Calculated properties

Formula  Space group  System  expt.  Method  Remark  Energy of formation [eV per atom]
sodium magnesium trifluoride  Pnma, No. 62  -  formation enthalpy = -1702 kJ/mol (powder, 298 K, precipitation calorimetry)  r2SCANh  -  -3.55
Rb₂AmTa₂O₇  I4/mmm, No. 139  -  -  r2SCAN meta-GGA  -  -2.91
NaBaYWO₆  F4̄3m, No. 216  -  -  HSE06 hybrid DFT  -  -2.79
Pu₃As₂O₂  C2/m, No. 12  -  -  r2SCAN meta-GGA  -  -2.35
Zr₃Co₂In₇  Cmmm, No. 65  -  -  r2SCAN meta-GGA  -  -0.20
pyrochlore yttrium dititanate  -  -  formation enthalpy = -3870 kJ/mol (powder, 298.15 K, oxide melt solution calorimetry)  HSE06 hybrid DFT  -  -3.50
Li3Ce3PaSe8  R-3m  -  -  r2SCAN+rVV10  -  -1.83
LaMg₁₁Zn  C2/m, No. 12  -  -  r2SCAN meta-GGA  -  -0.09
V₅S₄  I4/m, No. 87  -  -  DFT-LDA  doubtful: it includes the strain energy of another functional's geometry  -1.18
VSiSb  P4/nmm  -  -  SCAN  doubtful: it includes the strain energy of another functional's geometry  -0.30
CaNiPdGeSi  Pma2  2 + 2 superlattice  -  MACE-MPA-0 (machine-learned potential)  -  -0.66
CdSnO₂  Imma, No. 74  -  -  r2SCAN+rVV10  doubtful: it includes the strain energy of another functional's geometry  -1.18
TiGeO₄  I4₁/amd, No. 141  -  -  DFT (PBEsol)  -  -2.32
Pu₃GeC  P6₃/mmc, No. 194  -  -  r2SCAN meta-GGA  -  -0.55
Rh₂Co₃  I4/mmm, No. 139  -  -  WC  doubtful: it includes the strain energy of another functional's geometry  0.07
Cr₈Al₃B  P422, No. 89  -  -  LAK  doubtful: it includes the strain energy of another functional's geometry  0.57
LiSr₂HgSnBi  P3m1, No. 156  -  -  r2SCAN meta-GGA  -  -0.81
CaEu₂Al₂Ge₄  C2/m, No. 12  -  -  r2SCAN meta-GGA  -  -0.62
HfMoMn4  F-43m  -  -  r2SCAN meta-GGA  -  -0.01
MoPt3  R-3m  -  -  DFT (PBEsol)  -  -0.18
Sr₃Pt₄Ga₄  I4̄3m, No. 217  -  -  r2SCAN meta-GGA  -  -0.91
lutetium orthoniobate  F4̄3m, No. 216  -  -  WC  -  -2.95
BaSrNi₄V₄O₁₆  I4̄c2, No. 120  -  -  r2SCAN+U  -  -2.30
ordered CdS₀.₂Te₀.₈  Cm, No. 8  -  -  r2SCAN+D4  doubtful: it includes the strain energy of another functional's geometry  -0.59